Calculated properties

| compound | symmetry | functional | result | lab value |
|---|---|---|---|---|
| Hf2C | Fd-3m, No. 227 | r2SCAN | electron phonon coupling lambda 0.18; three lowest branches share of lambda 17 %; superconducting temperature 0.00 K; superconducting temperature anisotropic 0.00 K; Sommerfeld coefficient with phonon enhancement 2.9 mJ/(K² mol of formula units); states of both spins at Fermi level 0.35 per eV per atom | - |
| AgCa | Cmcm, No. 63 | r2SCAN | electron phonon coupling lambda 0.27; three lowest branches share of lambda 45 %; superconducting temperature 0.00 K; superconducting temperature anisotropic 0.00 K; Sommerfeld coefficient with phonon enhancement 4.1 mJ/(K² mol of formula units); states of both spins at Fermi level 0.68 per eV per atom | - |
| HfZrAl4 | F-43m | PBEsol + SOC | electron phonon coupling lambda 0.08; three lowest branches share of lambda 27 %; superconducting temperature 0.00 K; superconducting temperature anisotropic 0.00 K; Sommerfeld coefficient with phonon enhancement 3.4 mJ/(K² mol of formula units); states of both spins at Fermi level 0.22 per eV per atom | - |
| CaSb2 | P21/m, No. 11 | r2SCAN | electron phonon coupling lambda 0.57; three lowest branches share of lambda 40 %; superconducting temperature 1.1 K; superconducting temperature anisotropic 1.7 K; superconducting temperature by McMillan's formula 1.2 K; superconducting temperature by Allen and Dynes formula 1.2 K | electron–phonon coupling constant = 0.458 (monoclinic, single crystal, by McMillan's formula, specific heat and Tc), superconducting temperature = 1.52 K (by heat capacity, on a single crystal) |
| Nb3Au2 | I4/mmm | r2SCAN | electron phonon coupling lambda 0.49; three lowest branches share of lambda 25 %; superconducting temperature 1.1 K; superconducting temperature anisotropic 1.3 K; superconducting temperature by McMillan's formula 1.2 K; superconducting temperature by Allen and Dynes formula 1.3 K | - |
| BaAg | Pnma | r2SCAN | electron phonon coupling lambda 0.30; three lowest branches share of lambda 23 %; superconducting temperature 0.00 K; superconducting temperature anisotropic 0.00 K; Sommerfeld coefficient with phonon enhancement 4.1 mJ/(K² mol of formula units); states of both spins at Fermi level 0.67 per eV per atom | - |
| HfGe | Fm-3m, No. 225 | r2SCAN | electron phonon coupling lambda 0.22; three lowest branches share of lambda 58 %; superconducting temperature 0.00 K; superconducting temperature anisotropic 0.00 K; Sommerfeld coefficient with phonon enhancement 1.2 mJ/(K² mol of formula units); states of both spins at Fermi level 0.22 per eV per atom | - |
| CeMg2Si2-type Pd2BaAs2 | - | r2SCAN | electron phonon coupling lambda 0.43; three lowest branches share of lambda 42 %; superconducting temperature 0.30 K; superconducting temperature anisotropic 0.36 K; superconducting temperature by McMillan's formula 0.35 K; superconducting temperature by Allen and Dynes formula 0.35 K | Pd2BaAs2 (I4/mmm): superconducting temperature = 3.85 K (by resistivity and magnetic susceptibility, on a single crystal) |
| RhLaAs | I41md, No. 109 | r2SCAN | electron phonon coupling lambda 0.60; three lowest branches share of lambda 30 %; superconducting temperature 1.9 K; superconducting temperature anisotropic 1.9 K; superconducting temperature by McMillan's formula 2.1 K; superconducting temperature by Allen and Dynes formula 2.2 K | - |
| orthorhombic Np | - | r2SCAN | electron phonon coupling lambda 0.50; three lowest branches share of lambda 18 %; superconducting temperature 1.0 K; superconducting temperature anisotropic 1.1 K; superconducting temperature by McMillan's formula 1.1 K; superconducting temperature by Allen and Dynes formula 1.1 K | - |
| 1T-Ta2CS2 | P-3m1, No. 164 | PBEsol + SOC | electron phonon coupling lambda 0.49; three lowest branches share of lambda 59 %; superconducting temperature 1.3 K; superconducting temperature anisotropic 1.4 K; superconducting temperature by McMillan's formula 1.5 K; superconducting temperature by Allen and Dynes formula 1.6 K | - |
| Y3SiTe2 | Immm, No. 71 | r2SCAN | electron phonon coupling lambda 0.24; three lowest branches share of lambda 18 %; superconducting temperature 0.00 K; superconducting temperature anisotropic 0.00 K; Sommerfeld coefficient with phonon enhancement 5.9 mJ/(K² mol of formula units); states of both spins at Fermi level 0.34 per eV per atom | - |